According to r²SCAN+rVV10, Rb2EuBr5 (space group Pnma) has a hull distance of 0.0 meV per atom, a cohesive energy of 3.41 eV/atom and a theoretical density of 4.52 g/cc.
According to r²SCAN+rVV10, LiSrTeI (space group R-3m) has a calculated 1L band gap of 3.25 eV, a calculated minimum direct band gap of the monolayer of 3.75 eV and a calculated monolayer band gap with spin-orbit coupling of 2.99 eV.
When KF (Fm-3m) is measured, the C44 is 12.3 GPa (at room temperature, on a single crystal). At the LDA level, KF (space group Fm-3m) shows a C33 of 96.3 GPa, a C44 of 13.6 GPa and a C66 of 13.6 GPa.
At the HSE06 with spin–orbit coupling level, electrons in the conduction band of CdSiN2 (space group Pna2_1) shows a peak relaxation-time-normalized power factor at 300 K of 2.4 ×10¹⁰ W/(m K² s), a peak relaxation-time-normalized power factor at 600 K of 6.6 ×10¹⁰ W/(m K² s) and a peak relaxation-time-normalized power factor at 900 K of 12 ×10¹⁰ W/(m K² s).
According to r2SCAN, Cu3AsS (space group P2_1/m) has a formation energy per atom of -0.09 eV/atom.
At the r²SCAN with spin–orbit coupling level, holes in SrSnTe2 (space group P4/mmm) (remark: The undoped crystal's own electrons and holes change the coefficient by 10 μV/K or more up to 10¹⁸ per cm³ at 600 K and up to 10¹⁹ at 900 K, and the second set's often at heavier doping and lower temperature too. Those values hang on the gap, and on giving electrons and holes the same relaxation time. r2SCAN usually makes a gap too narrow. HSE06 gives these bands a gap of 0.50 eV) shows a S (600 K, doping 1e+18 cm⁻³) of 344 μV K⁻¹, a S (600 K, doping 1e+19 cm⁻³) of 222 μV K⁻¹ and a S (600 K, doping 1e+20 cm⁻³) of 146 μV K⁻¹.
At the PET-OMat-S (machine-learned potential) level, YScSe2 (space group P4/mmm) shows a formation energy per atom of -1.65 eV/atom.
At the r²SCAN with spin–orbit coupling level, YbMgGa4 (space group P-6m2) (remark: The undoped crystal's own electrons and holes change the coefficient by 10 μV/K or more up to 10²¹ per cm³ at 300 K, up to 10²¹ at 600 K and up to 10²¹ at 900 K, and the second set's often at heavier doping and lower temperature too. Those values, of which some even have their sign reversed, hang on the overlap, and on giving electrons and holes the same relaxation time. r2SCAN can close a real gap. HSE06 gives these bands no gap) shows a relaxation-time-normalized electrical conductivity of the undoped crystal at 300 K of 150 ×10¹⁸ per Ω m s, a relaxation-time-normalized electrical conductivity of the undoped crystal at 600 K of 170 ×10¹⁸ per Ω m s and a relaxation-time-normalized electrical conductivity of the undoped crystal at 900 K of 210 ×10¹⁸ per Ω m s.
According to r²SCAN with HSE06 band edges, the point defect Cu_Hf in m-HfO2 (remark: further charges may be stable) has a ZPL (e⁻ capture at q = -1) of 3.81 eV, a Franck–Condon relaxation energy on electron trapping by the -1 charge state of 0.97 eV, an average phonon energy for electron capture in charge state -1 of 51 meV, a PL band maximum ħω_max for radiative capture of a CBM electron in charge state -1 of 2.83 eV and an emission linewidth at 300 K for electron capture by the -1 charge state of 0.60 eV.
According to r²SCAN+rVV10, a CuRhO2 (10-14)/Mg2Ge (110) junction has a shortest interatomic distance across the interface of 1.92 Å.
According to PBE0, SrBrF3 (space group P-6m2) has a calculated VBM–CBM gap of 4.86 eV.
At the r²SCAN+rVV10 level, SbAs3Se6 (space group P21/m) shows a hull distance of 27 meV per atom, a cohesive energy of 2.97 eV/atom, a theoretical density of 5.31 g/cc and a heat of formation with spin-orbit effects included of -0.145 eV/atom.
At the r2SCAN level, SrFe4O7 (space group P312) shows a formation energy per atom of -1.95 eV/atom.
At the SCAN+rVV10 level, cubic perovskite PbZrO3 shows a calculated lowest direct band-gap energy E_dir of 2.715 eV.
At the r²SCAN+rVV10 level, TaPtTe5 (space group Cmcm) shows a 5p orbital population per Te atom (occupied states) of 4.1 and a mean energy of the filled tellurium 5p states measured from the Fermi level of -3.20 eV.
According to r²SCAN+rVV10, antiperovskite Sr3SnO (space group Pm-3m) (elements: metals) has a formation energy E_f of the most favorable swap defect between two different elements of 6.73 eV.